DFT results

Within r²SCAN, sulvanite Cu3NbSe4 (P-43m) is found to have a Se-site field-gradient asymmetry parameter of 0.00.
Within r²SCAN, ZrHf2Ca3N6 (No. 12) is found to have a hull distance of 1 meV per atom, an atomization energy per atom of 6.25 eV per atom, a crystal density of 6.90 g/cm3 and a ΔE_f with SOC of -1.799 eV per atom.
Within HSE06, SnAlY6C2 (No. 225) is found to have a softest optical mode frequency at q = 0 (negative if unstable) of 56.75 cm^-1.
A neutral Ga-on-Sn antisite (4-fold site) in Sr2Cu4GaSn3 (P-4m2) (30-atom cell, from the pure elements) was studied in PET-MAD-S 1.6 (machine-learned potential), where its defect formation enthalpy ΔH_f equals 0.10 eV.
Within PBEsol, Cs2HAuBr6 (I4/mmm) (on the lattice of Cs2HAuI6) is found to have an electron band mass of 1.14 m₀.
Ga2In2Au7 (No. 12) was studied in r²SCAN, where its width of the hyperbolic frequency range equals 0.00 eV and its average interband contribution to Im(ε) in the 800–2500 nm range equals 65.
SnCaTeO6 (No. 149) was studied in HISS+SOC, where its calculated energy band gap equals 5.60 eV.
Within r2SCAN+rVV10, monoclinic Ag2SiS3(10-1) on top of hexagonal ScAl3C3(0001) is found to have a separation work of 1.14 J/m2 and a smallest cross-interface atomic separation of 2.33 Å.
Cmcm TaB(001) on R-3m GeSb2Te4(0001) was studied in r2SCAN+rVV10 (remark: this method failed a lab check: work of separation), where its separation work equals 1.51 J/m2.
The 119Sn Mössbauer spectrum of SnTlRbCl6 (No. 163) was studied in r2SCAN+rVV10, where its Sn isomer shift relative to CaSnO3 or SnO2 equals 0.69 mm/s, its quadrupolar splitting for Sn equals -0.03 mm/s, its Sn-site V_zz equals 0.36 ×10²¹ V/m² and its Sn-site field-gradient asymmetry parameter equals 0.00.
Within r²SCAN, Rb3Cr2US6 (C2/m) is found to have a saturation magnetization of 0.36 T and a spin polarization at E_F of 100 %.
Within HSE06, Na2GeS3 (P21/c) is found to have a calculated energy band gap of 3.65 eV.
Within r²SCAN, PtCo8Zr3 (No. 160) is found to have an average Bader volume of Zr of 13.2 Å³, an average Bader volume of Co of 12.9 Å³ and an average Bader volume of Pt of 20.1 Å³.
non-crystalline InMgOx (In:Mg = 85:15) was studied in r2SCAN+rVV10 (remark: a learned potential made the glass), where its harmonic c_V at 100 K equals 0.170 J/(g K), its harmonic c_V at 150 K equals 0.251 J/(g K), its harmonic c_V at 200 K equals 0.312 J/(g K), its harmonic c_V at 250 K equals 0.355 J/(g K), its harmonic c_V at 300 K equals 0.386 J/(g K) and its harmonic c_V at 400 K equals 0.424 J/(g K).
Measurements on HfN (Fm-3m) find a volume of 11.53 Å³/atom (diffraction). HfN (No. 194) was studied in r²SCAN, where its V/N equals 11.6 A^3/atom.
amorphous Hf64Si24Ta12 oxide was studied in r²SCAN (remark: a learned potential made the glass), where its static dielectric constant equals 13.778.
Within r2SCAN+rVV10, t-ZrO2(001) on top of tetragonal MoO2(001) (remark: this method missed its lab check) is found to have an ion-clamped dielectric constant of the film perpendicular to its plane of 4.69.
Within r²SCAN, SnCoMg (No. 62) is found to have an average Bader volume of Mg of 6.8 Å³, an average Bader volume of Co of 18.4 Å³ and an average Bader volume of Sn of 30.7 Å³.
SrBiO2(NO3) (Cm) was studied in r²SCAN, where its elastic stiffness constant C46 equals 0.8 GPa.
Within r²SCAN, MoLu2O5 (No. 63) is found to have a crystal density of 8.63 g/cm3, a decomposition energy (negative if stable) of 210 meV per atom, an atomization energy per atom of 6.58 eV per atom and a DOS at the Fermi level of 0.35 per eV per atom.
Within r²SCAN, MgSiO3 (Pbcn) (at 600 K) is found to have an a-axis lattice thermal conductivity of 2.1 W/mK, a κ_lat (b axis) of 2.3 W/mK and a lattice thermal conductivity along [001] of 5.0 W/mK.
Within r²SCAN, Cd4K3F12 (No. 204) is found to have a V/N of 16.9 A^3/atom.
Ge on B's site in Mg2B2O5 (P-1) (site 2i at 0.16 0.12 0.83, in the growth that favours it most) was studied in r2SCAN with HSE06 band edges (remark: further charges may be stable), where its formation energy (E_F = E_g/2) equals 2.67 eV.
Within r2SCAN+rVV10 with HSE06 band edges, the cubic LaPd3(111)/cubic BaTe(100) interface (remark: this method failed a lab check: a barrier's change between two metals on one substrate) is found to have an n-type SBH of 0.57 eV and a p-type SBH of 1.47 eV.